Calculated properties

formula & symmetry & experiment & functional & result \\
\hline
SrFeOS & No. 11 & - & hybrid DFT (HSE06) & electronic permittivity 4.69; refractive index 2.16; birefringence 0.027; reflectance below the gap 0.135; electronic polarisability 9.43 Å³ per formula unit \\
MgH$_{2}$P$_{2}$O$_{6}$·4H$_{2}$O & No. 2 & - & r²SCAN and r²SCAN+rVV10 & electronic permittivity 2.38; ionic permittivity 2.51; refractive index 1.54; birefringence 0.047; reflectance below the gap 0.046; electronic polarisability 15.6 Å³ per formula unit \\
LaSc3S6 & P21/m & - & DFT (r2SCAN) & electronic permittivity 7.59; ionic permittivity 11.3; refractive index 2.76; birefringence 0.053; reflectance below the gap 0.219; electronic polarisability 34.8 Å³ per formula unit \\
TlCl & No. 63 & TlCl (Pm-3m): electronic permittivity 4.76 (293 K), refractive index 2.198 (at 750 nm) & r²SCAN and r²SCAN+rVV10 & electronic permittivity 4.76; ionic permittivity 14.7; refractive index 2.18; birefringence 0.145; reflectance below the gap 0.138; electronic polarisability 7.80 Å³ per formula unit \\
LiInP$_{2}$O$_{7}$ & No. 4 & - & hybrid DFT (HSE06) & electronic permittivity 2.50; lowest optical vibration at Γ 86 cm⁻¹; highest vibration at Γ, with the longitudinal shift 1268 cm⁻¹ \\
AgCuS & No. 63 & - & DFT (r2SCAN) & electronic permittivity 9.98; ionic permittivity 2.76; refractive index 3.16; birefringence 0.423; reflectance below the gap 0.270; electronic polarisability 9.84 Å³ per formula unit \\
Al$_{5}$P$_{3}$S$_{3}$ & No. 25 & - & hybrid DFT (HSE06) & electronic permittivity 5.65; refractive index 2.38; birefringence 0.050; reflectance below the gap 0.166; electronic polarisability 34.1 Å³ per formula unit \\
MoO2(NO3)2 & P21/c & - & r²SCAN and r²SCAN+rVV10 & electronic permittivity 2.94; ionic permittivity 1.82; refractive index 1.72; birefringence 0.142; reflectance below the gap 0.069; electronic polarisability 13.6 Å³ per formula unit \\
K$_{2}$TeOF$_{4}$ & No. 63 & - & hybrid DFT (HSE06) & electronic permittivity 2.25; refractive index 1.50; birefringence 0.039; reflectance below the gap 0.040; electronic polarisability 9.85 Å³ per formula unit \\
LaAgSeS & R-3m & - & hybrid DFT (HSE06) & electronic permittivity 6.82; refractive index 2.61; birefringence 0.027; reflectance below the gap 0.199; electronic polarisability 15.9 Å³ per formula unit \\
NaMg(SO4)F & C2/c & - & DFT (r2SCAN) & electronic permittivity 2.28; ionic permittivity 6.92; refractive index 1.51; birefringence 0.016; reflectance below the gap 0.041; electronic polarisability 6.53 Å³ per formula unit \\
RbBS$_{2}$ & No. 167 & - & r²SCAN and r²SCAN+rVV10 & electronic permittivity 3.32; ionic permittivity 2.42; refractive index 1.82; birefringence 0.332; reflectance below the gap 0.085; electronic polarisability 11.0 Å³ per formula unit \\
AgZn$_{2}$AlSe$_{4}$ & No. 121 & - & hybrid DFT (HSE06) & electronic permittivity 5.98; refractive index 2.45; birefringence 0.019; reflectance below the gap 0.176; electronic polarisability 28.2 Å³ per formula unit \\